According to DFT-PBEsol, a (010)-oriented orthorhombic GeSi$_3$ surface [Imm2, orthorhombic] (6.4 Å slab, dangling bonds saturated with H) has a surface electron affinity of 3.62 eV.
At the DFT-PBEsol level, the (110) surface of chalcopyrite CuInSe2 [I-42d] (6.1 Å film) shows a surface electron affinity of 4.55 eV. In the lab, CuInSe2 (chalcopyrite, I-42d) shows a surface electron affinity of 4.58 eV (300 K).
At the DFT-PBEsol level, a (001)-oriented titanium(IV) oxide-II surface [Pbcn, orthorhombic] (thickness t = 12.2 Å) shows a surface electron affinity of 4.47 eV. As measured, TiO2 (phase not stated) has a surface electron affinity of 4.2 eV (approximate, solar cell photoanode).
According to HSE06+D3(BJ)-ATM, a (100)-oriented Ruddlesden–Popper LiLaTiO$_4$ surface (thickness t = 7.5 Å) has a surface electron affinity of 1.52 eV.
According to DFT-PBE, a (010)-oriented orthorhombic magnesium silicon nitride surface [Pna2$_1$, orthorhombic] (thickness t = 16.2 Å) has a surface electron affinity of 2.48 eV.
According to DFT (LDA), the (10-10) surface of InSc2N3 [P-3m1] (8.4 Å film) has a surface electron affinity of 3.82 eV.
At the DFT-PBE level, a (10$\bar{1}$0)-oriented hexagonal gallium mononitride surface (thickness t = 5.6 Å) shows a surface electron affinity of 3.91 eV. Experiment gives the (10-10) surface of GaN (P63mc) a surface electron affinity of 4.06 eV ((10-10) face, scanning tunnelling spectroscopy in vacuum).
At the r²SCAN+rVV10 level, a free-standing 2D crystal of trigonal MoSSe [P$\bar{3}$m1, trigonal] (layer count 4) shows a surface electron affinity of 3.99 eV.